| Compound | Space group | System | lab value | Method | Remark | Result |
|---|---|---|---|---|---|---|
| NaSmSe2 | R-3m | Sm vacancy, in the growth that favours it most | - | r2SCAN+rVV10 with HSE06 band edges | further charges may be stable | formation energy with Fermi level in mid gap 1.77 eV |
| stibnite (antimony trisulfide) | - | - | a = 11.334 Å (powder XRD, on the paper's own axes), density 4.562 g/cm³ (orthorhombic, 298 K) | r2SCAN+D3(BJ) | - | lattice constant a 11.46 Å; lattice constant b 3.837 Å; lattice constant c 11.20 Å; density 4.584 g/cm³; mean distance to the nearest neighbour 2.502 Å; shortest distance from Sb to its first shell of neighbours 2.463 Å |
| HfZn | No. 63 | - | - | r2SCAN | - | volume 18.1 Å³ per atom |
| Pb6(Te2O6)(TeO3)2Br4 | No. 12 | - | - | r2SCAN | - | electrons per atom (filled shells, Te 5p) 2.0; band centre from the valence band top (filled shells, Te 5p) -4.24 eV; electrons per atom (filled shells, Br 4p) 5.5; band centre from the valence band top (filled shells, Br 4p) -1.21 eV; electrons per atom (filled shells, O 2p) 4.9; band centre from the valence band top (filled shells, O 2p) -2.77 eV |
| Na2Pb2InBr7 | No. 44 | - | - | r2SCAN shifted to the HSE06 gap + SOC | - | calculated onset above band gap 0.00 eV; onset of direct absorption at 10 per μm 2.85 eV; direct absorption at 589 nm 2.3 per μm; efficiency of an ideal solar cell 0.5 μm thick by direct absorption 27.4 % |
| sarcopside ferrous phosphate | No. 14 | - | - | r2SCAN+U | - | rms displacement along one axis at 0 K (Fe) 0.043 Å; rms displacement along one axis at 0 K (P) 0.040 Å; rms displacement along one axis at 0 K (O) 0.057 Å |
| ScHfAu4Si2 | No. 38 | ε_biax = -1.6% in the (001) plane | - | PBEsol | - | density of states within about 0.2 eV of the Fermi level 0.286 states/eV per atom; energy relative to the unstrained cell 7.241 meV/atom; mean in-plane stress, positive in tension -4.291 GPa |
| CdZn3Hg2S5Se | No. 8 | ε_biax = +2.4% in the (001) plane | - | PBEsol | - | lowest optical phonon at the zone centre (negative if imaginary) 17.96 cm⁻¹ |
| Ba2Bi2O2Te3 | C2/m | - | - | HSE06 | - | calculated band gap 1.70 eV |
| BClBrI | No. 11 | ε_biax = -0.5% in the (010) plane | - | GW (G0W0 from HSE06) | - | calculated smallest direct gap 6.745 eV |
| indium monoxide | No. 139 | F_O center | - | DD-RSH-CAM | - | transition level above valence band (+1/0) 2.32 eV; transition level below conduction band (+1/0) 0.02 eV |
| Ba3Ga2Sn2 | Immm | - | - | r2SCAN | - | nearest neighbours (Ga–Ga) 2.44 Å; nearest neighbours (Ga–Sn) 2.76 Å; nearest neighbours (Ba–Ga) 3.60 Å |
| Ti3NbMn8 | No. 156 | - | - | r2SCAN | - | bulk modulus 88 GPa |
| MgPd7As2Te2 | No. 139 | - | - | r2SCAN | - | reflectance (450 nm) 61 %; reflectance (550 nm) 67 %; reflectance (633 nm) 68 %; reflectance (650 nm) 68 % |
| AgSnSbS4 | No. 74 | electrons in the conduction band | - | r2SCAN + SOC | The undoped crystal's own electrons and holes change the coefficient by 10 μV/K or more up to 10¹⁹ per cm³ at 300 K, up to 10²⁰ at 600 K and up to 10²⁰ at 900 K, and the second set's often at heavier doping and lower temperature too. Those values hang on the gap, and on giving electrons and holes the same relaxation time. r2SCAN usually makes a gap too narrow. HSE06 gives these bands a gap of 0.43 eV | Seebeck coefficient at 300 K (doping 1e+18 per cm³) -65 μV/K; Seebeck coefficient at 300 K (doping 1e+19 per cm³) -113 μV/K; Seebeck coefficient at 300 K (doping 1e+20 per cm³) -75 μV/K |
| HfP2S6 | No. 146 | (0001) surface plane | - | r2SCAN+rVV10 | - | surface semilocal ionisation energy 6.67 eV; surface semilocal electron affinity 4.50 eV |